First-principles data

crystal, space group, case, theory, atomic volume [Å3/atom], measured
HgAg2SiTe4, I-42m, -, r2SCAN+rVV10, 31.0, -
PrSn3, Pm-3m, -, DFT-PBEsol, 26.3, volume = 26.37 Å³/atom (diffraction)
matlockite-type BaIF, P4/nmm, -, HSE06+D3, 27.6, volume = 28.74 Å³/atom (diffraction)
Tl5Ca2Sb, P4/mmm, -, DFT-r2SCAN, 28.4, -
K2SrC2O6, R-3m, -, DFT-r2SCAN, 14.9, -
Au2LaGe2, I4/mmm, -, DFT-r2SCAN, 20.9, -
ZnSiN2, R-3m, +1.6% biaxial strain in the (0001) plane, DFT-PBE, 9.0, -
PdSi5P4, I-4, -, r2SCAN+rVV10, 18.5, -
wurtzite zinc selenide, -, -, DFT-r2SCAN, 22.7, volume = 22.39 Å³/atom (diffraction)
lithium, Fm-3m, -, MEAM (force field), 21.3, volume = 21.35 Å³/atom (diffraction)
V2N, Pnnm, -, DFT-PBE, 10.5, -
GaAl3N4, P-4m2, -, PET-OMAD-S (machine-learned potential), 10.7, -
NiAsP7, C2/m, -, r2SCAN+rVV10, 18.3, -
Sn2SSe, Pmm2, +2% biaxial strain in the (001) plane, CHGNet 0.3.0 (machine-learned potential), 26.7, -
Pb2CoTeO6, P21/c, -, r2SCAN+U, 12.9, Pb2CoTeO6 (Fm-3m): volume = 12.82 Å³/atom (diffraction)
SrTlPS4, Pnma, -, r2SCAN+rVV10, 25.3, "volume = 25.50 Å³/atom (293 K, diffraction)"
K2AgAuH6, I4/mmm, -, DFT-HSE06, 15.1, -
ordered Ba0.25Ca0.75Te, P6_3/mmc, -, r2SCAN+rVV10, 34.5, -
tetrafluoroammonium tetrafluoroborate, P-43m, -, optB86b-vdW, 12.3, -
cesium tin fluoride, Pm-3m, -, DFT-r2SCAN, 21.2, "CsSnF3 (P21/c): volume = 22.72 Å³/atom (296 K, diffraction)"
MoNb, Pm-3m, 1/1 superlattice, DFT-r2SCAN, 16.7, -
(C7H13N)(CBr4), R3m, -, r2SCAN+D4, 12.6, -
AlGa2P2As, I-4m2, -, DFT-PBEsol, 21.1, -
cesium hexafluoroantimonate, F-43m, -, DFT-HSE06, 26.3, CsSbF6 (R-3): volume = 18.62 Å³/atom (diffraction)
CrB-type niobium monoboride, -, -, r2SCAN+rVV10, 11.4, volume = 11.39 Å³/atom (diffraction)
calcium hexaboride, Pm-3m, -, DFT-r2SCAN, 10.1, volume = 10.21 Å³/atom (diffraction)
GaNiNb, Cmcm, -, DFT-r2SCAN, 13.9, -
Bi3Ba4NaO12, Im-3m, -, DFT-r2SCAN, 15.7, -
MoNi, Pm-3m, -, DFT-r2SCAN, 13.1, -
magnesium indium telluride, I-42m, -, rev-vdW-DF2, 35.4, -
anatase titanium dioxide, I4_1/amd, under biaxial strain of +2% in the (001) plane, DFT-PBE, 11.9, "unstrained TiO2 (I41/amd): volume = 11.37 Å³/atom (298 K, diffraction)"
Al2IrHf6, P-62m, -, DFT-r2SCAN, 20.1, -